r2SCAN+rVV10 run on C6H8N4S [C2/c] finished: E above hull = 194 meV atom⁻¹, crystal binding energy relative to isolated atoms = 4.62 eV atom⁻¹, density = 1.57 g/cm3
DFT-r2SCAN run on BaMnGa2Ge [P4/mmm] (remark: metallic, and in good metals electrons carry most of the heat) finished: ratio of bulk modulus to shear modulus = 1.38, longitudinal sound velocity v_L = 4.15 km s⁻¹, transverse elastic wave velocity v_t = 2.52 km s⁻¹, Debye sound velocity v_D = 2.79 km s⁻¹, Debye temperature θ_D = 296 K, amorphous limit of the lattice thermal conductivity = 0.65 W/m-K
DFT-r2SCAN run on W3Mn8Al [P3m1] finished: 5d orbital population per W atom (occupied states) = 5.1, W 5d-band center vs. E_F (occupied states) = -2.56 eV, 3d orbital population per Mn atom (occupied states) = 5.8, Mn 3d-band center vs. E_F (occupied states) = -2.76 eV, 3p orbital population per Al atom (occupied states) = 2.7, Al 3p-band center vs. E_F (occupied states) = -3.74 eV
DFT-HSE06 run on Ti2TaRu6Al3 [P-3m1], neutral Ti on the Al site (site 1 of 2), 36-atom host supercell, chemical potentials taken from the elemental phases (remark: doubtful: it includes the strain energy of another functional's geometry) finished: defect formation energy = -0.51 eV
DFT-r2SCAN run on Co5Ir [C2/m], (310) surface, ending in Co5Ir over Co5Ir finished: direction-averaged surface stress (tensile positive) = 2.5 N/m
DFT-PBEsol run on InAl3P4 [I4/mmm], on the lattice of InAl3As4 finished: electronic density of states near the Fermi level (within about 0.2 eV) = 0.517 states/eV per atom
DFT-HSE06 run on Ag2CaSiS4 [Pmn21], +3% biaxial strain in the (001) plane finished: calculated direct band gap = 3.185 eV, median optical transition energy E_med = 7.059 eV
DFT-r2SCAN run on Ti4NbN4 [I4/m] finished: modulus of rigidity (G) = 155 GPa, tensile modulus = 389 GPa
HSE06 with spin–orbit coupling run on AgCdGaTe3 [Cm], negative charge carriers (e⁻) finished: (S²σ/τ)_max at T = 300 K subject to abs(S) ≥ 100 μV/K = 1.2 ×10¹⁰ W/(m K² s), (S²σ/τ)_max at T = 600 K subject to abs(S) ≥ 100 μV/K = 17 ×10¹⁰ W/(m K² s)
DFT-r2SCAN run on La2CuGe3 [Fmmm] finished: λ_dip (reflectance) = 500 nm, dip reflectance = 43 %
DFT-r2SCAN run on C40 TaSi2 [P6222] finished: EPC constant λ = 0.38, Σλ_ν/λ for the three lowest phonon branches (ν = 1–3) = 31 %, superconducting transition temperature = 0.27 K, anisotropic T_c = 0.29 K, superconducting transition temperature from the McMillan formula = 0.32 K, critical temperature T_c estimated with the Allen–Dynes equation = 0.32 K [experiment: superconducting temperature = 0.35 K (on a single crystal)]
OFR2 run on Cu4AgIn [C2/m], in the Au4AgIn lattice finished: calculated band-gap energy = 0.00 eV
PET-OMat-S (machine-learned potential) run on ordered InP0.25As0.5Sb0.25 [R3m] finished: modulus of rigidity (Hill average) = 22.36 GPa, E_Hill = 57.60 GPa, second-order elastic constant C11 = 78.02 GPa, second-order elastic constant C12 = 29.34 GPa, second-order elastic constant C13 = 26.73 GPa, second-order elastic constant C33 = 86.39 GPa
r2SCAN with HSE06 band edges run on PtIn2 on diamond(111) (remark: this method failed its lab check) finished: n-type Schottky barrier = 4.42 eV, p-type Schottky barrier = 0.88 eV
DFT-r2SCAN run on MgRh2CuB [P4/mmm] finished: minimum Cu–B interatomic distance = 1.95 Å, minimum Rh–B interatomic distance = 2.04 Å, minimum Mg–Rh interatomic distance = 2.82 Å
phonons at Γ and the response to a field (r2SCAN) run on SrGeSe2 [Pmc21] finished: zero-frequency dielectric constant ε(0) given to AMSET = 23.1, effective polar phonon energy = 21 meV
DFT-r2SCAN run on L21 ScPd2Al(111) surface, top layer Sc, then Pd and, on the other side, top layer Pd, then Al finished: mean specific surface energy = 1.59 J/m2, mean tensile surface stress τ (in-plane average) = 2.8 N/m
r2SCAN+U run on SrLaNiTaO6 [F-43m] finished: E(VB) − E(VB−1) in the spin channel of the valence-band maximum = 0.00 eV
r2SCAN+rVV10 run on C7H5N3O2 [P-1] finished: elastic stiffness constant C44 = 19.3 GPa, elastic stiffness constant C55 = 6.9 GPa, elastic stiffness constant C66 = 8.8 GPa, elastic stiffness constant C14 = 1.5 GPa, elastic stiffness constant C15 = 0.7 GPa, elastic stiffness constant C16 = 0.5 GPa
r2SCAN+rVV10 run on Ta3NbB [Cmcm], (041) surface finished: E_surf = 3.29 J/m2
DFT-HSE06 run on CuIrF6 [C2/c] finished: calculated min. direct gap = 2.06 eV
r2SCAN+U run on Sr4ScV3O12 [I4/mmm] finished: N_V (300 K) = 1.8e+20 per cm³, E(VB) − E(VB−1) in the spin channel of the valence-band maximum = 0.04 eV, absolute energy difference between the majority- and minority-spin VBMs = 1.14 eV
DFT-r2SCAN run on MgZr3 [P4/mmm] finished: unscreened Drude plasma energy = 4.12 eV, unscreened plasma energy (minimum over polarisation directions) = 3.42 eV, lowest plasmon energy = 15.37 eV, plasmonic figure of merit −ε′/ε″ at 633 nm = 0.29, solar absorptance at zero transmittance = 37 %, T_lum (film thickness 10 nm) = 22 %
DFT-r2SCAN run on VCo5Pt6 [Immm] finished: volume per atom = 13.5 Å³ per atom
DFT-r2SCAN run on CaPd2P2 [P4/mmm] finished: volume per atom = 16.9 Å³ per atom
r2SCAN+rVV10 with HSE06 band edges run on Cu6NbVTe8 [P-42m], Te vacancy, defect on 4n (0.25, 0.25, 0.37), at its most favourable allowed chemical potentials (remark: further charges may be stable) finished: formation energy in the +1 charge state with the Fermi level at the valence band maximum = 2.41 eV
BEEF-vdW run on Ti3Mo3CN2 [P31m], in the Zr3Ti3CN2 lattice finished: calculated band-gap energy = 0.00 eV
DFT-r2SCAN run on Sr3Ru2O7 [Ccce], neutral Ru vacancy, Ru-rich finished: defect formation energy without geometry optimisation = 4.68 eV, net moment change = 2 Bohr magnetons
DFT-r2SCAN run on Sc3NiAu2Zn3 [P-62m] finished: V_zz at the Sc nucleus = -1.01 ×10²¹ V/m², magnitude of the Sc quadrupole coupling constant = 5.35 MHz, frequency of the uppermost Sc NQR line = 1.15 MHz, V_zz at the Zn nucleus = 1.39 ×10²¹ V/m², zinc electric field gradient (EFG) asymmetry parameter = 0.06
r2SCAN+U+rVV10 run on YMnInBr6 [P-31c] finished: E above hull = 34 meV atom⁻¹, density = 4.07 g/cm3
DFT-HSE06 run on wurtzite GaN [P63mc], complex of a N vacancy and a Ga vacancy finished: (1+/0) donor level above the valence band = 1.22 eV, donor ionization energy (1+/0) = 1.97 eV, acceptor ionization energy (0/1-) = 1.53 eV, (0/1-) acceptor level below the conduction band = 1.67 eV, (1-/2-) double acceptor level above the valence band = 1.83 eV, (1-/2-) double acceptor level below the conduction band = 1.37 eV
a dielectric-dependent hybrid with spin–orbit coupling run on Ba0.5Sr0.5GeO3–lanthanum scandate heterointerface, pseudomorphic on YScO3(001) (remark: this method failed a lab check: barrier for electrons) finished: conduction band offset E_c(LaScO3) − E_c(Ba0.5Sr0.5GeO3) = 4.994 eV